Simulation summary

Formula	Symmetry	Case	Theory	Result	observed
Lu3YMg2B4	P-3m1	element: Y	PBEsol, harmonic, at constant volume	constant-volume heat capacity at 298 K (PBEsol, harmonic approximation) 202 J/(mol K)	-
Li7Mn2O6F3	C2/m, No. 12	-	harmonic phonons (r²SCAN+U, with PBEsol+U's Born charges)	S_vib (298 K, r2SCAN+U) 263 J/(mol K); min ωph(q) over cell-doubling q (r2SCAN+U, < 0 if imaginary) 43 cm^-1; upper limit over lower limit of the lowest-frequency gap in the r2SCAN+U phonon spectrum (set to 1 without a gap) 1; max. phonon frequency at q = 0 (r2SCAN+U, without NAC) 725 cm^-1; r2SCAN+U most negative phonon frequency (0 if no imaginary modes) 0 cm^-1; softest zone-centre optic mode frequency (r²SCAN+U, negative when imaginary) 80 cm^-1	-
stannite Cu2CdSiTe4	-	-	DFT-PBEsol	lowest Γ-point phonon frequency excluding acoustic modes (imaginary reported as negative) 39.93 cm^-1; average linear thermal expansion coefficient at room temperature 7.368 ppm/°C; Grüneisen parameter at room temperature 0.856; heat capacity at constant pressure (300 K) 190.88 J/(mol K); entropy (298.15 K) 324.40 J/(mol K)	-
Mg3Sb	Pm-3m	-	r²SCAN, harmonic	first phonon band gap edge ratio from r2SCAN (upper/lower, 1 when there is no gap) 1; E_ZPE (r2SCAN) 28.2 meV atom⁻¹; r2SCAN vibrational entropy at 298 K 142.8 J/(mol K)	-
RbP2N3S	P21, No. 4	-	PBEsol, harmonic	upper bound over lower bound of the lowest phononic bandgap from DFT-PBEsol (taken as 1 without a gap) 1.04; zero-point vibrational energy calculated with PBEsol 87.1 meV atom⁻¹; S_vib (298 K, PBEsol) 134.4 J/(mol K)	-
Rh2BeSi	Fm-3m, No. 225	-	r²SCAN, harmonic	first phonon band gap edge ratio from r2SCAN (upper/lower, 1 when there is no gap) 1.18; E_ZPE (r2SCAN) 47.7 meV atom⁻¹; r2SCAN vibrational entropy at 298 K 95.2 J/(mol K)	-
Heusler MgNi2Sb	-	element: Sb	PBEsol, harmonic	upper bound over lower bound of the lowest phononic bandgap from DFT-PBEsol (taken as 1 without a gap) 1.63; zero-point vibrational energy calculated with PBEsol 29.6 meV atom⁻¹; S_vib (298 K, PBEsol) 143.2 J/(mol K); constant-volume heat capacity at 298 K (PBEsol, harmonic approximation) 94.0 J/(mol K); normalized first moment of the Sb partial phonon DOS (PBEsol) 135 cm^-1; DFT-PBEsol per-axis ⟨u²⟩^(1/2) of Sb at T = 298 K 0.086 angstrom	-
Bf-titanium monoboride (TiB)	-	-	PET-MAD, harmonic, on a structure that the potential relaxed and DFT didn't	MLIP ratio of the top to the bottom of the first phonon gap (1 if gapless) 1.42; zero-point vibrational energy (ZPVE) from a machine-learning interatomic potential 75.3 meV atom⁻¹; vibrational entropy at 298 K by a learned potential 29.2 J/(mol K)	TiB (Pnma): standard entropy = 30 J/(mol K) (298 K)
Ca4BiAsI2	R-3m, No. 166	-	a learned potential, harmonic, on a structure that the potential relaxed and DFT didn't	MLIP ratio of the top to the bottom of the first phonon gap (1 if gapless) 1; zero-point vibrational energy (ZPVE) from a machine-learning interatomic potential 22.5 meV atom⁻¹; vibrational entropy at 298 K by a learned potential 341.6 J/(mol K)	-
Na5LiB2P4	P-1, No. 2	-	a learned potential, harmonic, at constant volume, on a structure that the potential relaxed and DFT didn't	constant-volume heat capacity CV at 298 K (MLIP, harmonic approximation) 258 J/(mol K)	-
lithium indium selenide (LiInSe2)	R-3m, No. 166	-	DFT-PBEsol	lowest Γ-point phonon frequency excluding acoustic modes (imaginary reported as negative) 79.90 cm^-1; average linear thermal expansion coefficient at room temperature 23.27 ppm/°C; CTE perpendicular to c at room temperature 20.05 ppm/°C; linear thermal expansivity along c at room temperature 29.70 ppm/°C; Grüneisen parameter at room temperature 1.622; heat capacity at constant pressure (300 K) 98.84 J/(mol K)	LiInSe2 (Pna21): linear thermal expansion coefficient = 9.97 10⁻⁶/K (303 to 703 K, variable-temperature powder XRD), linear thermal expansion coefficient = 5.64 10⁻⁶/K (along c, 303 to 703 K, powder X-ray diffraction), heat capacity = 95.08 J/(mol K) (295 K, calorimetry)
LaThIr2H4	Amm2, No. 38	element: H	PET-MAD, harmonic (on a structure that the potential relaxed and DFT didn't)	MLIP ratio of the top to the bottom of the first phonon gap (1 if gapless) 4.68; zero-point vibrational energy (ZPVE) from a machine-learning interatomic potential 115.7 meV atom⁻¹; vibrational entropy at 298 K by a learned potential 187.2 J/(mol K); constant-volume heat capacity CV at 298 K (MLIP, harmonic approximation) 116.0 J/(mol K); H phonon band center (MLIP) 1144 cm^-1; rms displacement of H along one axis at 298 K from a machine-learned potential 0.145 angstrom	-
Y3Pt5Al6	Immm, No. 71	-	a learned potential, quasi-harmonic to first order, at constant pressure, on a structure that the potential relaxed and DFT didn't	heat capacity at constant pressure at 300 K by a learned potential 326 J/(mol K)	-
tantalum arsenide (TaAs)	I41md, No. 109	-	PET-OMAD-S (machine-learned potential)	lowest Γ-point phonon frequency excluding acoustic modes (imaginary reported as negative) 121.1 cm^-1; average linear thermal expansion coefficient at room temperature 6.690 ppm/°C; Grüneisen parameter at room temperature 1.573; heat capacity at constant pressure (300 K) 46.86 J/(mol K); entropy (298.15 K) 61.62 J/(mol K)	-
ZrOTe	P4/nmm	-	r²SCAN+rVV10, quasi-harmonic to first order, at constant pressure	Cp(300 K) from r2SCAN 65.4 J/(mol K)	-
La8Ni4Al4I3	P-6m2, No. 187	-	PET-OMat, harmonic (on a structure that the potential relaxed and DFT didn't)	MLIP ratio of the top to the bottom of the first phonon gap (1 if gapless) 1.04; zero-point vibrational energy (ZPVE) from a machine-learning interatomic potential 23.1 meV atom⁻¹; vibrational entropy at 298 K by a learned potential 821 J/(mol K); constant-volume heat capacity CV at 298 K (MLIP, harmonic approximation) 454 J/(mol K)	-
face-centered cubic iridium (Ir)	-	-	DFT-PBEsol	average linear thermal expansion coefficient at room temperature 6.076 ppm/°C; Grüneisen parameter at room temperature 2.464; heat capacity at constant pressure (300 K) 24.87 J/(mol K); entropy (298.15 K) 35.03 J/(mol K)	linear thermal expansion coefficient = 6.5 10⁻⁶/K (fcc, 293 to 373 K), Grüneisen parameter = 1.97, heat capacity = 25.1 J/(mol K) (298.15 K, evaluated compilation), standard entropy = 36 J/(mol K) (298 K)
Li3Ni5FeO9	C2/m	-	r²SCAN+U, harmonic, at constant volume	phonon heat capacity at 298 K in the harmonic approximation (r2SCAN+U) 353 J/(mol K)	-
lutetium (Lu)	P63/mmc, No. 194	-	PET-OMAD-S (machine-learned potential)	entropy (298.15 K) 49.26 J/(mol K)	standard entropy = 51 J/(mol K) (hexagonal, 298 K)
ordered Cd0.5Hg0.5S	R3m, No. 160	-	DFT-PBEsol	lowest Γ-point phonon frequency excluding acoustic modes (imaginary reported as negative) 30.36 cm^-1; Grüneisen parameter at room temperature 0.419; heat capacity at constant pressure (300 K) 46.70 J/(mol K); entropy (298.15 K) 79.58 J/(mol K)	-
BaBiO2I	Cmcm	-	r²SCAN, quasi-harmonic to first order, at constant pressure	Cp(300 K) from r2SCAN 114.0 J/(mol K)	-
Ca3In2P4	Pnnm, No. 58	-	a learned potential, harmonic, at constant volume, on a structure that the potential relaxed and DFT didn't	constant-volume heat capacity CV at 298 K (MLIP, harmonic approximation) 206.1 J/(mol K)	-
Al3PAs2	P3m1	-	DFT-PBEsol	lowest Γ-point phonon frequency excluding acoustic modes (imaginary reported as negative) 65.32 cm^-1; average linear thermal expansion coefficient at room temperature 3.367 ppm/°C; CTE perpendicular to c at room temperature 3.296 ppm/°C; linear thermal expansivity along c at room temperature 3.509 ppm/°C; Grüneisen parameter at room temperature 0.476; heat capacity at constant pressure (300 K) 129.96 J/(mol K)	-
CsLi2TaS4	I-42m	element: Li	PBEsol, harmonic	upper bound over lower bound of the lowest phononic bandgap from DFT-PBEsol (taken as 1 without a gap) 1.35; zero-point vibrational energy calculated with PBEsol 35.3 meV atom⁻¹; S_vib (298 K, PBEsol) 272.8 J/(mol K); constant-volume heat capacity at 298 K (PBEsol, harmonic approximation) 182.4 J/(mol K); normalized first moment of the Li partial phonon DOS (PBEsol) 215 cm^-1; DFT-PBEsol per-axis ⟨u²⟩^(1/2) of Li at T = 298 K 0.204 angstrom	-